Values from experiment

When Cu2WS4 (P-42m, 7 atoms per cell, powder, X-ray diffraction) is measured, the unit cell volume is 154 Å³. When LaPd3 (Pm-3m, Z = 1, diffraction) is measured, the unit cell volume is 75.58 Å³. Researchers measured H16C6N12Cl2O (Cmc21, 148 atoms per cell, 210 K, diffraction) and found that its unit cell volume is 1447 Å³. Researchers measured Cs3Ta2S11 (P21/c, Z = 4, 293 K, diffraction) and found that its unit cell volume is 1874 Å³. Researchers measured Ag5Ba (D2d, P6/mmm, 6 atoms per cell) and found that its unit cell volume is 131 Å³. When In2BP3O12 (P63/m, Z = 2, 293 K, diffraction) is measured, the unit cell volume is 447.3 Å³. Researchers measured LiOsO3 (R-3c, hexagonal axes, Z = 6, 300 K, neutron powder diffraction) and found that its unit cell volume is 293.4 Å³. Researchers measured C6H11O5N (P1, Z = 1, 150 K, diffraction) and found that its unit cell volume is 187.5 Å³. When KCu3S2ClO9 (Pna21, Z = 4, diffraction) is measured, the unit cell volume is 876.9 Å³. Researchers measured YN (Fm-3m, Z = 4, X-ray diffraction) and found that its unit cell volume is 116.2 Å³. When VBe12 (ThMn12 type, I4/mmm, Z = 2) is measured, the unit cell volume is 223.1 Å³. Researchers measured LaTmS3 (Pnma, Z = 12, 193 K, diffraction) and found that its unit cell volume is 1392 Å³. Researchers measured Ho7Co6Sn23 (P-3m1, 36 atoms per cell, diffraction) and found that its unit cell volume is 786.6 Å³. Researchers measured LiZnN (F-43m, 12 atoms per cell, diffraction) and found that its unit cell volume is 116 Å³. Researchers measured RbErS2 (R-3m, hexagonal axes, 12 atoms per cell, 293 K, diffraction) and found that its unit cell volume is 320.1 Å³. Researchers measured La (hexagonal, ABAC stacking, P63/mmc, 4 atoms per cell, 293 K) and found that its unit cell volume is 149.3 Å³. When TiSe2 (CdI2 type, P-3m1, Z = 1) is measured, the unit cell volume is 65.39 Å³. When Sn (α, gray, diamond cubic, Fd-3m, 8 atoms per cell, 291 K) is measured, the unit cell volume is 270.8 Å³. Researchers measured Sc2Mn2O7 (Fd-3m, 88 atoms per cell, powder X-ray diffraction) and found that its unit cell volume is 883.8 Å³. Researchers measured Sr2NiO3Cl (P4/nmm, 14 atoms per cell, powder, synchrotron X-ray diffraction) and found that its unit cell volume is 214.6 Å³. When CaC2 (CaC2 I, tI6, I4/mmm, 6 atoms per cell) is measured, the unit cell volume is 95.9 Å³. Researchers measured Sr3SiO5 (P4/ncc, 36 atoms per cell, diffraction) and found that its unit cell volume is 520 Å³. When LaCu6 (P21/c, 28 atoms per cell, diffraction) is measured, the unit cell volume is 427.2 Å³. When B5H9N (Pnma, Z = 8, diffraction) is measured, the unit cell volume is 965.3 Å³.